GaS (space group Pnnm)
functional: DFT (PBEsol)
cell volume per atom: 20.0 Å³/atom
measured: GaS (P63/mmc): volume = 21.57 Å³/atom (diffraction)

Pd3Ta2 (space group Fmmm, orthorhombic)
functional: MACE-MPA-0 (machine-learned potential)
cell volume per atom: 16.3 Å³/atom

rocksalt HfC (space group Fm-3m, cubic), uniaxially strained by +0.5% along [110]
functional: revTPSS
cell volume per atom: 12.4 Å³/atom

Mg3N2 (space group Pn-3m, cubic), spin-unpolarized
functional: DFT (r2SCAN)
cell volume per atom: 12.5 Å³/atom

Mg2PdO4 (space group Cmmm)
functional: DFT (r2SCAN)
cell volume per atom: 10.8 Å³/atom

Ni2Sc (space group Fd-3m, cubic)
functional: r2SCAN+D3
cell volume per atom: 13.2 Å³/atom
measured: volume = 13.84 Å³/atom (diffraction)

Hf2PbBaO6 (space group Cm, monoclinic)
functional: DFT (r2SCAN)
cell volume per atom: 15.8 Å³/atom

In3MnSc3Ge2 (space group P-62m, hexagonal)
functional: DFT (r2SCAN)
cell volume per atom: 20.1 Å³/atom